DFT results

r2SCAN+rVV10 predicts that Sr2SiTe2Se2 [P21/m] (at 300 K) has a lattice thermal conductivity (a) of 0.52 W/(m K), a lattice thermal conductivity (b) of 0.61 W/(m K) and a lattice thermal conductivity (c) of 0.66 W/(m K).
r2SCAN + SOC gives InMo3Se3 [P63/m, No. 176] (remark: The undoped crystal's own electrons and holes change the coefficient by 10 μV/K or more up to 10²⁰ per cm³ at 300 K, up to 10²⁰ at 600 K and up to 10²⁰ at 900 K, and the second set's often at heavier doping and lower temperature too. Those values, of which some even have their sign reversed, hang on the overlap, and on giving electrons and holes the same relaxation time. r2SCAN can close a real gap. HSE06 gives these bands no gap) a undoped Seebeck coefficient (900 K) of -3 μV/K.
r2SCAN+rVV10 gives a (1 0 0)-oriented In32P31F surface [P-43m, No. 215] a surface energy of 1.0 J/m2.
r2SCAN meta-GGA predicts that RaCa2Y6O12 [P-6, No. 174] has a distance to the next valence band of 0.00 eV.
SevenNet-0 (machine-learned potential) predicts that TaNbW2 [Fm-3m, No. 225] has a shear modulus (Hill average) of 29.72 GPa, a Young's modulus (Hill average) of 85.80 GPa, an elastic constant C11 of 309.8 GPa, an elastic constant C12 of 224.8 GPa, an elastic constant C44 of 23.32 GPa and a Poisson's ratio (Hill average) of 0.444.
r2SCAN meta-GGA gives Pd3PtAu [P21/c, No. 14] a sizes of spin moments (with spin-orbit coupling, Pd) of 0.00 μB, a sizes of spin moments (with spin-orbit coupling, Pt) of 0.00 μB and a net spin moment (with spin-orbit coupling) of 0.00 μB per formula unit.
r2SCAN meta-GGA predicts that ScTi4Co5 [P4/mmm, No. 123] has an interband ε2 (0.5 eV) of 35, an interband ε2 (0.75 eV) of 15, an interband ε2 (1 eV) of 10, an interband ε2 (1.25 eV) of 12, an interband ε2 (1.5 eV) of 15 and an interband ε2 (2 eV) of 20.
r2SCAN with HSE06 band edges gives an O vacancy (V_O) in Bi12SnO20 [I23, No. 197] (Wyckoff 8c, x = 0.19, y = 0.19, z = 0.19, in the chemical potential limit that most favors the defect) (remark: further charges may be stable) a formation energy with Fermi level in mid gap of 0.36 eV.
r2SCAN meta-GGA gives Y4NiPd3 [Pm] an interband ε2 (0.5 eV) of 45, an interband ε2 (0.75 eV) of 47, an interband ε2 (1 eV) of 33, an interband ε2 (1.25 eV) of 25, an interband ε2 (1.5 eV) of 21 and an interband ε2 (2 eV) of 16.
HSE06 hybrid DFT gives CdSc3C [Pm-3m, No. 221] a lowest optical phonon at the zone centre (negative if imaginary) of 127.7 cm⁻¹.
r2SCAN meta-GGA predicts that AlTiN2 [P4/mmm, No. 123] has a resistivity times mean free path along worst axis of 10.4 ×10⁻¹⁶ Ω m².
r2SCAN meta-GGA predicts that Na2PdP2O7 [C2/c, No. 15] has a vibrational free energy (50 K) of 85 meV/atom, a vibrational free energy (100 K) of 84 meV/atom, a vibrational free energy (200 K) of 75 meV/atom, a vibrational free energy (298 K) of 59 meV/atom, a vibrational free energy (600 K) of -21 meV/atom and a vibrational free energy (1000 K) of -180 meV/atom.
r2SCAN meta-GGA predicts that CaYRh4Sn2 [P-6m2, No. 187] (remark: metallic, and in good metals electrons carry most of the heat) has a bulk over shear modulus of 2.15, a longitudinal sound speed of 4.14 km/s, a transverse sound speed of 2.22 km/s, a mean sound speed of 2.48 km/s, a Debye temperature of 273 K and a minimum lattice thermal conductivity of 0.65 W/(m K).
r2SCAN meta-GGA gives GeSi [P-6m2, No. 187] (temperature: 300 K) a cubic forces at classical thermal displacements percent of harmonic of 14, a four phonon percent of heat carrying phonons scattering of 8 and a tunnelling percent of conductivity of 0.00.
r2SCAN+rVV10 gives Rb2MoSe2S [C2/m, No. 12] a calculated band gap of 0.5 eV.
r2SCAN meta-GGA gives Ni5In3Ge2 [Cmcm, No. 63] a states at the Fermi level of 0.40 per eV per atom.
r2SCAN+U+rVV10 gives CsTl2TiBr6 [C2/m, No. 12] a sizes of spin moments (with spin-orbit coupling, Ti) of 0.88 μB.
DFT (PBEsol) predicts that Zn4SSe3 [P-43m, No. 215] (remark: without LO-TO splitting) has a highest zone-center phonon of 287 cm-1.
r2SCAN meta-GGA gives La3Ag2Zn [P4/mmm, No. 123] a states at the Fermi level per eV per atom of its element (La 5d) of 1.13, a states at the Fermi level per eV per atom of its element (La 4f) of 0.11, a states at the Fermi level per eV per atom of its element (Ag 4d) of 0.068 and a states at the Fermi level per eV per atom of its element (Zn 3d) of 0.021.
r2SCAN+U gives Ba7CaCu4Ir4O24 [P2, No. 3] a magnetic moment of 0.0 μB/atom.
AM05 gives LiInS2 [I4/mcm, No. 140] a volume of 20 Å³/atom. Experiment gives LiInS2 (Pna21) a volume of 22.43 Å³/atom (diffraction).
r2SCAN meta-GGA gives La6OsO12 [R-3, No. 148] a density of 6.63 g/cm³, an energy above competing phases of 3 meV/atom and a cohesive energy of 6.67 eV/atom.
rigid-ion Morse (force field) gives Li2CaTiO4 [I-42m, No. 121] a lowest optical phonon at the zone centre (negative if imaginary) of 177.0 cm⁻¹.
r2SCAN+rVV10 gives UOBr4 [I4/m] a field gradient Vzz (U) of -24.0 ×10²¹ V/m², a field gradient's asymmetry (U) of 0.00, a field gradient Vzz (O) of 2.98 ×10²¹ V/m², a field gradient's asymmetry (O) of 0.00, a quadrupole coupling size (O) of 1.85 MHz and a highest NQR line (O) of 0.554 MHz.
DFT (PBEsol) predicts that Cr2GaC [P63/mmc, No. 194] has a spin moment of Cr of 0.26 μB.
RPA+ on r2SCAN's orbitals predicts that Sn hopping between interstitial positions in β-Si3N4 (q=0) (remark: this method missed its lab check) has a migration barrier (along [0 0 1]) of 0.10 eV.
r2SCAN with HSE06 band edges gives Al replacing Zn (Al_Zn) in ZnSnF6 [R-3, No. 148] (optimal growth conditions for forming the defect) (remark: further charges may be stable) a formation energy with Fermi level at valence band top (charge +1) of -4.29 eV and a formation energy with Fermi level at valence band top (charge -1) of 7.66 eV.
DFT-LDA predicts that the (11-20) surface of Ga3Al2P2Sb3 [R3m] (6.2 Å film) has a surface ionization energy of 5.2 eV.
TM gives KNaCa2Cl2Br4 [Amm2, No. 38] a hole mass (harmonic mean over directions) of 1.400 m_e.
r2SCAN with HSE06 band edges gives interstitial S in Tb2S3 [Pnma] (in the growth that favours it most) (remark: further charges may be stable) a formation energy with Fermi level in mid gap of 1.57 eV.
DFT (PBEsol) gives Sc3GeSi4 [P-6, No. 174] a bulk modulus of 104 GPa.
r2SCAN meta-GGA predicts that CaAg2Se2 [P-3m1, No. 164] has a lattice constant a of 4.336 Å, a lattice constant c of 7.122 Å, a density of 5.925 g/cm³ and a mean distance to the nearest neighbour of 2.795 Å.